{"formula": "tetragonal SnAg₄Te₄", "sg": "I4̄2m, #121", "xc": "PET-OMat-S (machine-learned potential)", "elastic stiffness constant C44 [GPa]": 9.44, "VRH Poisson's ratio": 0.401, "polycrystalline longitudinal sound velocity [km/s]": 2.543, "transverse wave speed cT in a polycrystalline solid [km/s]": 1.034, "θD from elastic constants [K]": 111.3}
{"formula": "tetragonal GaLu₂", "sg": "I4/mmm, #139", "xc": "MACE-MPA-0 (machine-learned potential)", "elastic stiffness constant C44 [GPa]": 47.55, "VRH Poisson's ratio": 0.264, "polycrystalline longitudinal sound velocity [km/s]": 3.226, "transverse wave speed cT in a polycrystalline solid [km/s]": 1.828, "θD from elastic constants [K]": 208.6}
{"formula": "tetragonal Co₂VTaSb₂", "sg": "P4̄m2, #115", "xc": "MACE-MPA-0 (machine-learned potential)", "elastic stiffness constant C44 [GPa]": 45.78, "VRH Poisson's ratio": 0.339, "polycrystalline longitudinal sound velocity [km/s]": 5.001, "transverse wave speed cT in a polycrystalline solid [km/s]": 2.469, "θD from elastic constants [K]": 320.6}
{"formula": "hexagonal Ba₃Na₃AsSb₂", "sg": "P6̄2m, #189", "xc": "PET-MAD-S 1.6 (machine-learned potential)", "elastic stiffness constant C44 [GPa]": 23.60, "VRH Poisson's ratio": 0.219, "polycrystalline longitudinal sound velocity [km/s]": 3.545, "transverse wave speed cT in a polycrystalline solid [km/s]": 2.127, "θD from elastic constants [K]": 216.5}
{"formula": "tetragonal AgPtBa₂N", "sg": "P4/mmm, #123", "xc": "SevenNet-0 (machine-learned potential)", "elastic stiffness constant C44 [GPa]": 14.94, "VRH Poisson's ratio": 0.351, "polycrystalline longitudinal sound velocity [km/s]": 3.991, "transverse wave speed cT in a polycrystalline solid [km/s]": 1.913, "θD from elastic constants [K]": 209.9}
{"formula": "rhombohedral Al₃In₄N₇", "sg": "R3m, #160", "xc": "PET-OMAD-S (machine-learned potential)", "elastic stiffness constant C44 [GPa]": 110.9, "VRH Poisson's ratio": 0.241, "polycrystalline longitudinal sound velocity [km/s]": 7.110, "transverse wave speed cT in a polycrystalline solid [km/s]": 4.155, "θD from elastic constants [K]": 622.4}
{"formula": "In2ZrCl6", "sg": "P-31m", "xc": "vdW-DF-cx", "elastic stiffness constant C44 [GPa]": 4.66}
{"formula": "tetragonal AuSc₂O₂", "sg": "I4/mmm, #139", "xc": "MACE-MPA-0 (machine-learned potential)", "remark": "doubtful: it relaxed to a cell whose proportions differ from the given one's by over 8%", "elastic stiffness constant C44 [GPa]": 18.29, "VRH Poisson's ratio": 0.302, "polycrystalline longitudinal sound velocity [km/s]": 4.213, "transverse wave speed cT in a polycrystalline solid [km/s]": 2.244, "θD from elastic constants [K]": 299.2}
{"formula": "rhombohedral SnGe₃Te₄", "sg": "R3̄m, #166", "xc": "SevenNet-0 (machine-learned potential)", "elastic stiffness constant C44 [GPa]": 55.08, "VRH Poisson's ratio": 0.249, "polycrystalline longitudinal sound velocity [km/s]": 3.857, "transverse wave speed cT in a polycrystalline solid [km/s]": 2.229, "θD from elastic constants [K]": 241.3, "experimental value": "Ge0.75Sn0.25Te (alloy, R3m): longitudinal speed of sound = 3 km/s (resonant ultrasound spectroscopy), transverse speed of sound = 1.6 km/s (resonant ultrasound spectroscopy); SnGe3Te4 (alloy, R3m): Poisson's ratio = 0.29 (resonant ultrasound spectroscopy at room temperature)"}
{"formula": "tetragonal In₂Mg₆Eu", "sg": "P4/mmm, #123", "xc": "HSE06 hybrid DFT", "elastic stiffness constant C44 [GPa]": 26.31, "maximum local spin moment [μ_B]": 7.032, "VRH Poisson's ratio": 0.275, "polycrystalline longitudinal sound velocity [km/s]": 4.077, "transverse wave speed cT in a polycrystalline solid [km/s]": 2.271, "θD from elastic constants [K]": 254.8}
{"formula": "hexagonal InZnHf₄N₂", "sg": "P6̄m2, #187", "xc": "SevenNet-0 (machine-learned potential)", "elastic stiffness constant C44 [GPa]": 47.56, "VRH Poisson's ratio": 0.338, "polycrystalline longitudinal sound velocity [km/s]": 4.220, "transverse wave speed cT in a polycrystalline solid [km/s]": 2.090, "θD from elastic constants [K]": 275.5}
{"formula": "rhombohedral CuAgSr₂", "sg": "R3m, #160", "xc": "MACE-MPA-0 (machine-learned potential)", "elastic stiffness constant C44 [GPa]": 7.84, "VRH Poisson's ratio": 0.281, "polycrystalline longitudinal sound velocity [km/s]": 2.812, "transverse wave speed cT in a polycrystalline solid [km/s]": 1.551, "θD from elastic constants [K]": 156.9}